compound & space group & case & theory & remark & result & expt. \\
\hline
Ag3Co2F7 & P1 & start: HSE06 & G₀W₀@HSE06 & - & band gap by G0W0 from HSE06 3.84 eV; least direct gap within one spin by G0W0 from HSE06 3.90 eV; splitting of the conduction edge between the spins by G0W0 from HSE06 0.00 eV; splitting of the valence edge between the spins by G0W0 from HSE06 0.06 eV & - \\
KVF3 & Pm-3m & on the lattice of KMgF3 & HSE06 & - & magnetic moment 0.60 μB per atom & - \\
MgNaP & P4/nmm & - & r2SCAN, with polar phonons by Feynman's polaron & - & mass of the holes' large polaron 1.220 mₑ & - \\
YOBr & P4/nmm & - & r2SCAN+D4 & - & static dielectric constant 12.5 & - \\
CsCl-type CuY & - & - & PBEsol & - & density 6.30 g/cm³; states at Fermi level 0.56 per eV per atom & - \\
4H-SiC, doped with 10^17.8 cm⁻³ Al, grown at 1200 °C with anion share 1 and 10^−1 bar of hydrogen, annealed at 1200 °C & - & - & HSE06 defect energies in mass action & hydrogen from H2 or its compound with the anion, whichever gives it the lower chemical potential & log10 of the holes per cm³ 16.91; supersaturation -0.431 eV & - \\
Si4C3Ge & Amm2 & As substituting for Ge, 1 in 4 & r²SCAN & - & lattice constant a 3.151 Å; lattice constant b 6.659 Å; lattice constant c 9.462 Å; mean distance from the doped site to its 4 nearest neighbours 2.263 Å; change in volume per atom -1.554 % & - \\
HgPd$_{3}$BaS$_{2}$ & R$\bar{3}$m & - & PBE & - & density 7.18 g/cm³; energy above competing phases 19 meV/atom; cohesive energy 3.52 eV/atom; states at Fermi level 0.31 per eV per atom & - \\
L10 ZnPt & P4/mmm & - & PBE & - & volume 14.6 Å³ per atom & volume 14.40 Å³/atom (diffraction) \\
LiBiCr2O8 & I-4 & - & r2SCAN+rVV10 & - & formation energy -1.82 eV per atom & - \\
InNi$_{4}$Ca & F$\bar{4}$3m & - & r²SCAN & - & density 7.61 g/cm³; energy above competing phases 22 meV/atom; cohesive energy 4.02 eV/atom; states at Fermi level 0.59 per eV per atom & - \\
LuAgTe$_{2}$ & P$\bar{3}$m1 & - & r2SCAN+rVV10 & - & formation energy -0.99 eV per atom & - \\
VHf$_{2}$N$_{3}$ & P$\bar{3}$m1 & - & PBEsol & doubtful & density 11.96 g/cm³; mean distance to the nearest neighbour 2.166 Å; lattice constant a 3.117 Å; lattice constant c 7.425 Å; mean distance from the V site to its 6 nearest neighbours 2.128 Å & - \\
Al$_{5}$RhMo$_{2}$ & P4/mmm & - & PBE & - & density of states within about 0.2 eV of the Fermi level 0.767 states/eV per atom & - \\
CrAg$_{2}$Cs$_{3}$Te$_{3}$ & P4/nmm & - & r²SCAN & - & computed least direct gap 0.49 eV & - \\
cubic ZrN & - & - & LDA+SOC & - & density of states within about 0.2 eV of the Fermi level 0.325 states/eV per atom; mean Fermi velocity 10.38 10⁵ m/s & - \\
KNaSi8 & P2/m & - & r2SCAN+rVV10 & - & formation energy 0.03 eV per atom & - \\
NiThGeSi & Cmcm & - & PBEsol & - & density 9.24 g/cm³; states at Fermi level 0.32 per eV per atom & - \\
rutile-type RuO$_{2}$ & - & +0.5% uniaxial strain parallel to [110] & GFN1-xTB (tight binding) & - & energy relative to the unstrained cell 0.297 meV/atom; uniaxial stress, positive in tension 1.058 GPa & - \\
BeTiScSi$_{2}$ & P4/mbm & - & r²SCAN & - & density 3.51 g/cm³; cohesive energy 4.93 eV/atom; states at Fermi level 0.27 per eV per atom & - \\
Cs$_{3}$SiS$_{3}$ & C2/m & - & r2SCAN+rVV10 & - & formation energy -1.37 eV per atom & - \\
Ti$_{2}$SiGeN$_{4}$O$_{2}$ & P1 & +1% biaxial strain parallel to (001) & PBE & - & computed band gap 2.47 eV & - \\
BiNb$_{6}$Sb & Pm$\bar{3}$ & under biaxial strain of -1.5% in the (001) plane, other dimensions fixed & PET-OMAD-S (machine-learned potential) & - & energy relative to the unstrained cell 10.54 meV/atom; mean in-plane stress, positive in tension -6.357 GPa & - \\
ordered Ge$_{0.5}$Si$_{0.5}$C & P$\bar{6}$m2 & - & PBE+D3(BJ) & - & bulk modulus 88 GPa & - \\